DFT results

CsRaP (Pnma, #62) was studied in r2SCAN+rVV10, where its calculated band gap E_g equals 1.32 eV.

Holes in BiTaO4 (Pnna) was studied in r2SCAN+SOC, where its Seebeck coefficient S at T = 600 K and doping concentration 1e+18 cm⁻³ equals 757 μV K⁻¹, its Seebeck coefficient S at T = 600 K and doping concentration 1e+19 cm⁻³ equals 559 μV K⁻¹, its Seebeck coefficient S at T = 600 K and doping concentration 1e+20 cm⁻³ equals 362 μV K⁻¹ and its Seebeck coefficient S at T = 600 K and doping concentration 1e+21 cm⁻³ equals 171 μV K⁻¹.

Within r2SCAN+rVV10, SrSb₂ (Pnma, #62) is found to have a main component V_zz of the EFG tensor at Sr of 1.61 ×10²¹ V/m², a quadrupole asymmetry parameter for strontium of 0.15, a Sr quadrupolar coupling constant C_Q (absolute value) of 11.9 MHz and a position of the highest-frequency peak in the strontium NQR spectrum of 1.97 MHz.

V_N in YSc₅N₆ (C2/m, #12) (4i site at (0.26, 0, 0.74)) was studied in r2SCAN with HSE06 band edges (remark: further charges may be stable; Its formation energy is below zero at every Fermi level, so either the crystal takes up this defect in bulk, or a competing phase that would limit it isn't listed), where its number of unpaired electrons in the +3 charge state equals 0.00 and its number of unpaired electrons in the +2 charge state equals 1.

SnGeVO₆ (P4₂nm, #102) was studied in r2SCAN+U and HSE06, where its highest longitudinal-optic (LO) polar mode frequency equals 811 cm^-1.

Within r2SCAN meta-GGA, PtCoO₂ delafossite is found to have a second-order elastic constant C33 of 706.5 GPa, a second-order elastic constant C44 of 85.42 GPa, a ν_H of 0.310, a polycrystalline longitudinal elastic wave velocity v_l of 6.024 km s⁻¹, a shear sound speed (polycrystalline) of 3.163 km s⁻¹ and a Debye temperature from elastic wave velocities of 484.5 K.

Within r2SCAN meta-GGA, Mg₂Pd₃Cu₃ (Pmmm, #47) is found to have a main component V_zz of the EFG tensor at Mg of 0.45 ×10²¹ V/m², a quadrupole asymmetry parameter for magnesium of 0.60, a Mg quadrupolar coupling constant C_Q (absolute value) of 2.18 MHz and a position of the highest-frequency peak in the magnesium NQR spectrum of 0.615 MHz.

MgFeTi₄O₁₀ (Amm2, #38) was studied in r2SCAN+U, where its mass-specific isochoric heat capacity at 298 K equals 0.685 J g⁻¹ K⁻¹.

ScSe₂ (C2/m, #12) (at 600 kelvin) was studied in r2SCAN meta-GGA, where its median free path of the heat carriers equals 14 nm, its median group velocity of heat-carrying phonons equals 2.5 km s⁻¹ and its median phonon scattering time for heat-carrying modes equals 4.7 ps.

Within r2SCAN meta-GGA, FePS (P2₁/c, #14) is found to have a modulus of rigidity (G) of 150 GPa, a Young's modulus (Y) of 349 GPa, a Poisson's coefficient ν of 0.16, a mass density of 5.06 g cm⁻³, a bulk modulus −V(∂P/∂V) of 169 GPa and a universal elastic anisotropy index of 0.26. When FePS (P21/c) is measured, the density is 4.84 g/cm³ (arsenopyrite type, 298 K, X-ray density).

Within r2SCAN meta-GGA, Hf₂Ga₂Al (Fdd2, #43) is found to have a density of states at the Fermi level with spin-orbit coupling of 0.48 per eV per atom.

Within r2SCAN meta-GGA, a sheet of HfTaS₂Se₂ (under an in-plane biaxial strain of +1.2%) is found to have a D(E) averaged from about 0.2 eV below to about 0.2 eV above E_F of 0.366 states/eV per atom, a total energy per atom referenced to zero strain of 3.212 meV atom⁻¹ and an average in-plane stress σ_2D (+ tensile, − compressive) of 1.205 N/m.

Tb₄Ir₇Ge₆ (Im3̄m, #229) was studied in r2SCAN meta-GGA, where its ε_2^inter(3 eV) equals 18 and its ε_2^inter(5 eV) equals 11.

Within r2SCAN+rVV10, WMoS₄ (Amm2, #38) is found to have a CB effective mass m_n* within the layers of 0.59 m0, a m_e* (DOS) of 1.7 m0, an effective density of states in the conduction band at 300 K of 5.4e+19 per cm³, a ΔE to next CB of 0.16 eV, a valence-band hole effective mass of 0.77 m0 and a hole effective mass parallel to the layers of 0.76 m0.

Neutral V_Ga in Zn₂Ga₂Al₃ (P1̄, #2) (pure-element reservoirs, 28-atom supercell) was studied in r2SCAN-L (remark: doubtful: it includes the strain energy of another functional's geometry), where its energy of formation equals -0.01 eV.

Within r2SCAN+rVV10, CsAuSe (Cmcm, #63) is found to have an energy above hull (E_hull) of 0.0 meV atom⁻¹, a crystal binding energy relative to isolated atoms of 3.29 eV/atom, a mass density of 6.49 g cm⁻³ and a heat of formation with spin-orbit effects included of -0.842 eV/atom.

Within r2SCAN+rVV10, a cubic BaO(100)/orthorhombic GeS(001) junction is found to have an ideal work of separation (W_sep) of 0.245 J/m^2, a shortest nearest-neighbor distance across the interface of 3.13 Å and an interface dipole of -0.869 eV.

CdZnSn₂As₄ (I4̄, #82) was studied in HSE06+SOC, where its n_i(300 K) equals 2.4e+14 per cm³, its n_i(600 K) equals 6.2e+16 per cm³ and its n_i(900 K) equals 5.5e+17 per cm³.

Within r2SCAN+SOC, holes in Mg₂SeS (R3̄m, #166) is found to have a Seebeck coefficient S at T = 600 K and doping concentration 1e+18 cm⁻³ of 604 μV K⁻¹, a Seebeck coefficient S at T = 600 K and doping concentration 1e+19 cm⁻³ of 407 μV K⁻¹, a Seebeck coefficient S at T = 600 K and doping concentration 1e+20 cm⁻³ of 224 μV K⁻¹ and a Seebeck coefficient S at T = 600 K and doping concentration 1e+21 cm⁻³ of 97 μV K⁻¹.

ZrTaFe₂ (P4/mmm, #123) was studied in r2SCAN meta-GGA, where its ε_2^inter(0.5 eV) equals 70, its ε_2^inter(0.75 eV) equals 39, its ε_2^inter(1 eV) equals 31, its ε_2^inter(1.25 eV) equals 29, its ε_2^inter(1.5 eV) equals 26 and its ε_2^inter(2 eV) equals 26.

Within GGA-PBEsol, the (100) surface of MgCo4Ge6 (I-42m) (9.1 Å film) is found to have a D(E) averaged from about 0.2 eV below to about 0.2 eV above E_F of 0.609 states/eV per atom, a spin polarization near the Fermi level of -28.92 % and a largest single-site spin moment (m_max) of 0.741 Bohr magnetons.

C₅H₈NO₃PS (P2₁/c, #14) (under an applied pressure of 3 GPa) was studied in r2SCAN+D3(BJ), where its lowest zone-centre optic mode frequency (negative when imaginary) equals 61.69 cm^-1.

Ti₂Ni₄Zn₃ (C2/m, #12) was studied in r2SCAN meta-GGA, where its free-carrier plasma energy without interband screening equals 2.58 eV, its smallest principal value of unscreened ħω_p equals 1.88 eV, its lowest plasmon energy equals 14.50 eV, its total solar absorptance of an opaque surface equals 42 %, its visible light transmittance of a 10 nm film equals 18 % and its spectral width of the hyperbolic regime equals 0.00 eV.

Fe₂WGa (Fm3̄m, #225) was studied in r2SCAN meta-GGA, where its N_3d(E_F) of Fe in states/(eV·Fe atom) equals 0.47, its N_5d(E_F) of W in states/(eV·W atom) equals 0.41, its N_4s(E_F) of Ga in states/(eV·Ga atom) equals 0.011 and its N_4p(E_F) of Ga in states/(eV·Ga atom) equals 0.13.

Within r2SCAN meta-GGA, MoSi2-type FeAl₂ (I4/mmm, #139) is found to have a modulus of rigidity (G) of 120 GPa, a Young's modulus (Y) of 274 GPa, a Poisson's coefficient ν of 0.14, a mass density of 4.81 g cm⁻³, a bulk modulus −V(∂P/∂V) of 126 GPa and a universal elastic anisotropy index of 1.0.

Within r2SCAN meta-GGA, Ba₄Sr₃LaPt₂ (C2, #5) is found to have a cell volume per atom of 48.4 Å³/atom.

BiMgIO₆ (P312, #149) was studied in r2SCAN meta-GGA, where its Mg quadrupolar coupling constant C_Q (absolute value) equals 4.26 MHz, its position of the highest-frequency peak in the magnesium NQR spectrum equals 1.28 MHz, its main component V_zz of the EFG tensor at I equals 1.25 ×10²¹ V/m², its quadrupole asymmetry parameter for iodine equals 0.00, its I quadrupolar coupling constant C_Q (absolute value) equals 20.7 MHz and its position of the highest-frequency peak in the iodine NQR spectrum equals 6.22 MHz.

LaRhGa₄ (Cmcm, #63) was studied in r2SCAN meta-GGA, where its lightness (L*) equals 82, its redness (a*) equals 1, its CIELAB b* equals 3 and its CIELAB chroma C* equals 3.

Zn4SeS3 (R3m) was studied in HSE06 hybrid DFT, where its formation energy from the elements equals -0.94 eV/atom.

Within r2SCAN meta-GGA, K₃TmSb₂O₆ (P3̄m1, #164) is found to have a Sb 5p electron count per atom (filled states) of 1.8, an occupied Sb 5p band center relative to the valence band maximum of -3.11 eV, an O 2p electron count per atom (filled states) of 5.1 and an occupied O 2p band center relative to the valence band maximum of -2.09 eV.

Within r2SCAN+SOC, NaFeH3 (P63/mmc) (remark: doubtful: the cell's symmetry or starting geometry may have kept it from a lower structure) is found to have a D(E) averaged from about 0.4 eV below to about 0.4 eV above E_F of 0.331 states/eV per atom and a largest single-site spin moment (m_max) of 2.165 Bohr magnetons.

Within r2SCAN+rVV10, EuIn₂P₂ (P6₃/mmc, #194) is found to have a net magnetic moment μ of 1.40 Bohr magnetons per atom. When it is measured, the net moment is 1.41 μB/atom (in a canted ferromagnet, from the saturation magnetisation, on a single crystal).